First-principles data

## Ba5PdSn2 in Fmmm
DFT-r2SCAN results
volume per atom: 40.9 Å³ per atom

## zinc sulphate (ZnSO4) in I-4
DFT-PBEsol results
elastic constant C33: 35.67 GPa
elastic constant C44: 14.62 GPa
νH: 0.257
longitudinal wave velocity of the polycrystalline aggregate: 3.389 km/s
polycrystalline transverse sound velocity: 1.939 km/s
elastic-constant Debye temperature TD: 259.1 K

## WC-type molybdenum phosphide
revTPSS results
volume per atom: 14.2 Å³ per atom
observed: volume 14.35 Å³/atom (diffraction)

## L10 PtZn
DFT-PBEsol results
elastic-constant Debye temperature TD: 304.0 K

## Tm3ScNi8Sn4 in P-6m2
DFT-r2SCAN results
r2SCAN full-QHA average linear CTE at 300 K: 12.5 ppm/K
absolute ratio of negative- to positive-Grüneisen mode contributions to thermal expansion at 300 K, calculated with r²SCAN: 0.0 %

## dicalcium plumbide (Ca2Pb) in P6_3/mmc, temperature: 300
self-consistent phonons (a learned potential corrected by r²SCAN+rVV10, on DFT's structure as the potential relaxed it when warm) results
lowest static phonon frequency in the supercell at 300 K (SCPH, r2SCAN-corrected potential): -24 cm^-1
static-limit frequency of the lowest-lying mode that doubles the unit cell, from SCPH at 300 K with a machine-learned potential corrected to the r2SCAN level: -24 cm^-1
static-limit frequency of the softest q = 0 optical phonon at 300 K from SCPH with a machine-learned force field corrected to r²SCAN: 56 cm^-1
degree of anharmonicity at 300 K with zero-point vibrations included (SCPH, ML potential corrected to r2SCAN): 0.32
V(300 K) from SCPH with an ML potential corrected to r²SCAN: 31.12 Å³ per atom
SCPH anharmonicity σ at T = 300 K excluding zero-point fluctuations (interatomic potential corrected to the r2SCAN level): 0.31

## TaNbO5 in Pmn21
PBE+D3 results
magnetic moment: 0.00 μ_B/atom

## NaCuO2 in C2/m
DFT-r2SCAN results
density: 4.29 g/cc
decomposition energy ΔEd (compound minus competing phases): -91 meV atom⁻¹

## aluminum arsenite (AlAsO3) in P2_1/c
r²SCAN+rVV10 results
magnetic moment: 0.00 μ_B/atom

## rhombohedral molybdenum disulphide, 2D form, 5 layers
PET-OMat-S+D3(BJ) (machine-learned potential) results
cleavage energy: 0.51 J m⁻²

## CsAgTe2 in P4/nmm
DFT-r2SCAN results
magnetic moment: 0.00 μ_B/atom

## Na2In2GeS6 in Fdd2
r²SCAN+rVV10 results
computed Eg (direct): 2.79 eV
observed: Na2In2GeS6 (Cc): band gap 3.17 eV (powder, 298 K, UV-vis diffuse reflectance)

## SrCdTl2 in P4/mmm, wavelength: 532, thickness: 10
DFT-PBEsol results
CIE 1976 a,b chroma: 5
flat-surface solar absorptance: 19 %
daylight transmittance at a film thickness of 10 nm: 37 %
width of the spectral range with hyperbolic behavior: 0.00 eV
reflectance difference between polarizations at 532 nm: 5 points

## BaCaTi2O6 in P4mm, -3% biaxial strain in the (001) plane
MACE-MPA-0 (machine-learned potential) results
energy difference ΔE with respect to the unstrained lattice: 4.388 meV atom⁻¹
average in-plane stress (tensile positive): -1.413 GPa

## ZrMoI7 in Cm
r²SCAN+rVV10 results
density: 5.04 g/cc
cohesive energy Ec: 3.18 eV/atom

## vanadium monosulfide (VS) in P6_3/mmc
r²SCAN+rVV10 results
computed band gap: 1.16 eV

## YCo4Cu in P-6m2
DFT-r2SCAN results
magnetic moment: 0.98 μ_B/atom

## TlCuHfS3 in Cmcm
DFT-r2SCAN results
static dielectric constant used in the polaron calculation: 35.5

## KLiTiF6 in Cmcm
r²SCAN+U results
magnetic moment: 0.00 μ_B/atom

## Tl2SeBr6 in I4/m
r²SCAN+rVV10 results
heat of formation: -0.56 eV/atom

## FePdO2 in R-3m
r²SCAN+U results
maximum local magnetic moment: 3.94 μB
saturation magnetisation μ_0M_s: 0.00 T
Fermi-level spin polarization magnitude: 0.0 %
energy change from FM to the most stable non-FM ordering: -39 meV per magnetic atom

## Tl2PdAs2Se6 in P-3
r²SCAN+rVV10 results
heat of formation: -0.28 eV/atom

## PdGa in P2_13
DFT-r2SCAN results
300 K resistivity of 8-nm-wide square nanowires calculated with the r²SCAN functional: 37.1 μΩ·cm

## Mo4NiSiB2 in I4/mcm
DFT-r2SCAN results
volume per atom: 11.9 Å³ per atom

## MnAg7O2 in C2/m
DFT-r2SCAN results
heat of formation: -0.56 eV/atom

## RuNiSi2 in P4/mmm
DFT-PBE results
min. optical phonon freq. at Γ (imag. as negative): 117.2 cm^-1

## orthorhombic arsenic, 2D form, 5 layers
DFT (LDA) results
cleavage energy: 0.44 J m⁻²

## CaRhSi in P4/nmm
DFT-r2SCAN results
heat of formation: -0.89 eV/atom

## V2O3F4 in Ima2
r²SCAN+U results
density: 3.07 g/cc
decomposition energy ΔEd (compound minus competing phases): 6 meV atom⁻¹

## Th2Co9Ni8 in R-3m, transition: Curie
r²SCAN linear response, mean field results
TC^MFA (linear response): 2114 K

## In2GaP3 in Cm, -1.5% biaxial strain in the (001) plane, other dimensions held
DFT (LDA) results
hole eff. mass (directional harmonic avg.): 0.169 m0
energy difference ΔE with respect to the unstrained lattice: 6.308 meV atom⁻¹
average in-plane stress (tensile positive): -2.946 GPa

## rhodium monotelluride (RhTe) in P6_3/mmc
DFT-PBEsol results
volume per atom: 19.5 Å³ per atom
observed: volume 19.51 Å³/atom (diffraction)